According to PBEsol+DMFT at 600 K, orthorhombic NiSBr (Pmmn) has a proportion of states on the magnetic ions at the poorer edge of the DMFT band gap, defined as 0 if the gap is absent or set by a broad band of 0.0 % and an electronic heat capacity coefficient by DMFT of 5.1 mJ/(mol K²).

According to PBEsol+DMFT at 600 K, rhombohedral KNaTi2O4 (potassium sodium titanium oxide) (R-3m) (double counting: following, kelvin: 600) has a proportion of states on the magnetic ions at the poorer edge of the DMFT band gap, defined as 0 if the gap is absent or set by a broad band of 0.0 % and an electronic heat capacity coefficient by DMFT of 24.0 mJ/(mol K²).

According to PBEsol+DMFT at 600 K with a fixed double counting, orthorhombic divanadium phosphide (V2P) (Pmmn) (double counting: fixed, kelvin: 600) has a proportion of states on the magnetic ions at the poorer edge of the DMFT band gap, defined as 0 if the gap is absent or set by a broad band of 0.0 % and an electronic heat capacity coefficient by DMFT of 11.4 mJ/(mol K²).

According to PBEsol+DMFT at 600 K with a fixed double counting, cubic NaCo8S8 (sodium cobalt sulfide) (Fm-3m) (double counting: fixed, kelvin: 600) has a proportion of states on the magnetic ions at the poorer edge of the DMFT band gap, defined as 0 if the gap is absent or set by a broad band of 0.0 % and an electronic heat capacity coefficient by DMFT of 54 mJ/(mol K²).

According to PBEsol+DMFT at 600 K with a fixed double counting, orthorhombic Ti2SeS2 (Immm) (double counting: fixed, kelvin: 600) has a proportion of states on the magnetic ions at the poorer edge of the DMFT band gap, defined as 0 if the gap is absent or set by a broad band of 0.0 % and an electronic heat capacity coefficient by DMFT of 10.0 mJ/(mol K²).

At the PBEsol+DMFT at 600 K with a fixed double counting level, pentlandite-type Co8FeS8 (double counting: fixed, kelvin: 600) shows a proportion of states on the magnetic ions at the poorer edge of the DMFT band gap, defined as 0 if the gap is absent or set by a broad band of 0.0 % and an electronic heat capacity coefficient by DMFT of 27 mJ/(mol K²).

At the PBEsol+DMFT at 600 K with a fixed double counting level, Ni3V3S8 (Cm) (double counting: fixed, kelvin: 600) shows a proportion of states on the magnetic ions at the poorer edge of the DMFT band gap, defined as 0 if the gap is absent or set by a broad band of 0.0 % and an electronic heat capacity coefficient by DMFT of 50 mJ/(mol K²).

At the PBEsol+DMFT at 600 K level, tetragonal NaCo4O8 (sodium cobalt oxide) (I4/m) (double counting: following, kelvin: 600) shows a proportion of states on the magnetic ions at the poorer edge of the DMFT band gap, defined as 0 if the gap is absent or set by a broad band of 0.0 % and an electronic heat capacity coefficient by DMFT of 100 mJ/(mol K²).

At the PBEsol+DMFT at 600 K with a fixed double counting level, orthorhombic divanadium nitride (V2N) (Pnnm) (double counting: fixed, kelvin: 600) shows a proportion of states on the magnetic ions at the poorer edge of the DMFT band gap, defined as 0 if the gap is absent or set by a broad band of 0.0 % and an electronic heat capacity coefficient by DMFT of 5.7 mJ/(mol K²).

According to PBEsol+DMFT at 600 K with a fixed double counting, BaNi4S4 (Cmmm) (double counting: fixed, kelvin: 600) has a proportion of states on the magnetic ions at the poorer edge of the DMFT band gap, defined as 0 if the gap is absent or set by a broad band of 0.0 % and an electronic heat capacity coefficient by DMFT of 52.2 mJ/(mol K²).

According to PBEsol+DMFT at 600 K, tetragonal LaPd2O4 (lanthanum palladium oxide) (I41/a) (double counting: following, kelvin: 600) has a proportion of states on the magnetic ions at the poorer edge of the DMFT band gap, defined as 0 if the gap is absent or set by a broad band of 0.0 % and an electronic heat capacity coefficient by DMFT of 3.50 mJ/(mol K²).

According to PBEsol+DMFT at 600 K, rhombohedral Ca2Rh3O8 (calcium rhodium oxide) (R-3m) (double counting: following, kelvin: 600) has a proportion of states on the magnetic ions at the poorer edge of the DMFT band gap, defined as 0 if the gap is absent or set by a broad band of 0.0 % and an electronic heat capacity coefficient by DMFT of 38 mJ/(mol K²).

According to PBEsol+DMFT at 600 K, quadruple perovskite LaCu3V4O12 (double counting: following, kelvin: 600) has a proportion of states on the magnetic ions at the poorer edge of the DMFT band gap, defined as 0 if the gap is absent or set by a broad band of 0.0 % and an electronic heat capacity coefficient by DMFT of 26 mJ/(mol K²).

At the PBEsol+DMFT at 600 K with a fixed double counting level, monoclinic Ni3VS4 (nickel vanadium sulfide) (C2/m) (double counting: fixed, kelvin: 600) shows a proportion of states on the magnetic ions at the poorer edge of the DMFT band gap, defined as 0 if the gap is absent or set by a broad band of 0.0 % and an electronic heat capacity coefficient by DMFT of 57.6 mJ/(mol K²).

At the PBEsol+DMFT at 600 K level, tetragonal KCo4O8 (potassium cobalt oxide) (I4/m) (double counting: following, kelvin: 600) shows a proportion of states on the magnetic ions at the poorer edge of the DMFT band gap, defined as 0 if the gap is absent or set by a broad band of 0.0 % and an electronic heat capacity coefficient by DMFT of 99 mJ/(mol K²).

At the PBEsol+DMFT at 600 K level, rhombohedral K3Fe2O8 (potassium iron oxide) (R-3m) (double counting: following, kelvin: 600) shows a proportion of states on the magnetic ions at the poorer edge of the DMFT band gap, defined as 0 if the gap is absent or set by a broad band of 0.0 % and an electronic heat capacity coefficient by DMFT of 90 mJ/(mol K²).

According to PBEsol+DMFT at 600 K, rhombohedral KTiO2 (potassium titanium oxide) (R-3m) (double counting: following, kelvin: 600) has a proportion of states on the magnetic ions at the poorer edge of the DMFT band gap, defined as 0 if the gap is absent or set by a broad band of 0.0 % and an electronic heat capacity coefficient by DMFT of 17.6 mJ/(mol K²).

According to PBEsol+DMFT at 600 K with a fixed double counting, C15 CaNi2 (Fd-3m) (double counting: fixed, kelvin: 600) has a proportion of states on the magnetic ions at the poorer edge of the DMFT band gap, defined as 0 if the gap is absent or set by a broad band of 0.0 % and an electronic heat capacity coefficient by DMFT of 10.8 mJ/(mol K²). As measured, CaNi2 (Fd-3m) has a Sommerfeld coefficient of 18 mJ/(mol K²) (by relaxation calorimetry, on a single crystal).

At the PBEsol+DMFT at 600 K with a fixed double counting level, triclinic LiV3S6 (lithium vanadium sulfide) (P-1) (double counting: fixed, kelvin: 600) shows a proportion of states on the magnetic ions at the poorer edge of the DMFT band gap, defined as 0 if the gap is absent or set by a broad band of 0.0 % and an electronic heat capacity coefficient by DMFT of 47 mJ/(mol K²).

According to PBEsol+DMFT at 600 K with a fixed double counting, hexagonal MoNiP (molybdenum nickel phosphide) (P-62m) (double counting: fixed, kelvin: 600) has a proportion of states on the magnetic ions at the poorer edge of the DMFT band gap, defined as 0 if the gap is absent or set by a broad band of 0.0 % and an electronic heat capacity coefficient by DMFT of 6.9 mJ/(mol K²).

At the PBEsol+DMFT at 600 K with a fixed double counting level, pentlandite-type Co8PdS8 shows a proportion of states on the magnetic ions at the poorer edge of the DMFT band gap, defined as 0 if the gap is absent or set by a broad band of 0.0 % and an electronic heat capacity coefficient by DMFT of 19 mJ/(mol K²).

At the PBEsol+DMFT at 600 K with a fixed double counting level, triclinic NiV3S6 (nickel vanadium sulfide) (P1) (double counting: fixed, kelvin: 600) shows a proportion of states on the magnetic ions at the poorer edge of the DMFT band gap, defined as 0 if the gap is absent or set by a broad band of 0.0 % and an electronic heat capacity coefficient by DMFT of 49 mJ/(mol K²).

At the PBEsol+DMFT at 600 K with a fixed double counting level, hexagonal Ni6GaGe (nickel gallium germanide) (P-6m2) (double counting: fixed, kelvin: 600) shows a proportion of states on the magnetic ions at the poorer edge of the DMFT band gap, defined as 0 if the gap is absent or set by a broad band of 0.0 % and an electronic heat capacity coefficient by DMFT of 19.2 mJ/(mol K²).

According to PBEsol+DMFT at 600 K, orthorhombic CaYRu2O6 (calcium yttrium ruthenium oxide) (Amm2) (double counting: following, kelvin: 600) has a proportion of states on the magnetic ions at the poorer edge of the DMFT band gap, defined as 0 if the gap is absent or set by a broad band of 0.0 % and an electronic heat capacity coefficient by DMFT of 54 mJ/(mol K²).

According to PBEsol+DMFT at 600 K, cubic ZnCo4O8 (zinc cobalt oxide) (F-43m) (double counting: following, kelvin: 600) has a proportion of states on the magnetic ions at the poorer edge of the DMFT band gap, defined as 0 if the gap is absent or set by a broad band of 0.0 % and an electronic heat capacity coefficient by DMFT of 82 mJ/(mol K²).

At the PBEsol+DMFT at 600 K with a fixed double counting level, monoclinic LiV2Se4 (lithium vanadium selenide) (C2/m) (double counting: fixed, kelvin: 600) shows a proportion of states on the magnetic ions at the poorer edge of the DMFT band gap, defined as 0 if the gap is absent or set by a broad band of 0.0 % and an electronic heat capacity coefficient by DMFT of 58.1 mJ/(mol K²).

At the PBEsol+DMFT at 600 K level, cubic LaPd3O4 (lanthanum palladium oxide) (Pm-3n) (double counting: following, kelvin: 600) shows a proportion of states on the magnetic ions at the poorer edge of the DMFT band gap, defined as 0 if the gap is absent or set by a broad band of 0.0 % and an electronic heat capacity coefficient by DMFT of 16.0 mJ/(mol K²).

According to PBEsol+DMFT at 600 K, cubic NaCu3V4O12 (sodium copper vanadium oxide) (Im-3) has a proportion of states on the magnetic ions at the poorer edge of the DMFT band gap, defined as 0 if the gap is absent or set by a broad band of 0.0 % and an electronic heat capacity coefficient by DMFT of 90 mJ/(mol K²).

According to PBEsol+DMFT at 600 K with a fixed double counting, Heusler Ni2TiGa (double counting: fixed, kelvin: 600) has a proportion of states on the magnetic ions at the poorer edge of the DMFT band gap, defined as 0 if the gap is absent or set by a broad band of 0.0 % and an electronic heat capacity coefficient by DMFT of 10.4 mJ/(mol K²).

According to PBEsol+DMFT at 600 K, orthorhombic VSBr (Pmmn) (double counting: following, kelvin: 600) has a proportion of states on the magnetic ions at the poorer edge of the DMFT band gap, defined as 0 if the gap is absent or set by a broad band of 0.0 % and an electronic heat capacity coefficient by DMFT of 70.2 mJ/(mol K²).